When EuB6 (europium hexaboride) (space group #221) is calculated with r2SCAN, the magnetic moment per atom is 0.98 μ_B/atom. Experimentally, EuB6 (Pm-3m) has a saturation moment per atom of 1 μB (cubic hexaboride).
We ran r2SCAN on Sr14Ni7O27 (space group #150) (remark: the magnetic order is undecided) and found that its magnetic moment per atom is 0.04 μ_B/atom.
We ran r2SCAN on MoFeP (space group Pnma) and found that its magnetic moment per atom is 0.00 μ_B/atom.
We ran r²SCAN+rVV10 on ScZnSb (space group P4/nmm) and found that its magnetic moment per atom is 0.00 μ_B/atom.
When Hf3CuO (space group Cmcm) is calculated with r²SCAN+rVV10, the magnetic moment per atom is 0.00 μ_B/atom.
We ran PBEsol on NiAu (space group P4/nmm) (at 4 GPa) and found that its magnetic moment per atom is 0.23 μ_B/atom.
We ran r2SCAN on ZrCoNiSn (space group #216) and found that its magnetic moment per atom is 0.00 μ_B/atom.
When ThMn26Co27 (space group #221) is calculated with r2SCAN, the magnetic moment per atom is 2.06 μ_B/atom.
We ran r2SCAN on KMnIrP2 (space group #119) and found that its magnetic moment per atom is 0.38 μ_B/atom.
We ran r²SCAN+rVV10 on LaPtPO (space group #12) and found that its magnetic moment per atom is 0.00 μ_B/atom.
When Ra2InZrO6 (space group Fm-3m) is calculated with r2SCAN, the magnetic moment per atom is 0.10 μ_B/atom.
We ran r²SCAN+rVV10 on Rb2CuPuBr6 (space group #12) and found that its magnetic moment per atom is 0.00 μ_B/atom.
We ran r²SCAN+D4 on C (carbon) (space group #166) and found that its magnetic moment per atom is 0.00 μ_B/atom.
We ran r²SCAN0 on TcSi7O16 (space group #1) (remark: the magnetic order is undecided) and found that its magnetic moment per atom is 0.12 μ_B/atom.
We ran r2SCAN on HfZr2Sb3 (space group Cmcm) and found that its magnetic moment per atom is 0.03 μ_B/atom.
When Fe3Al (space group Fm-3m) (-2% biaxial strain in the (111) plane) is calculated with PBEsol+SOC, the magnetic moment per atom is 1.38 μ_B/atom. Measurements on unstrained Fe3Al (Fm-3m) find a saturation moment per atom of 1.3 μB.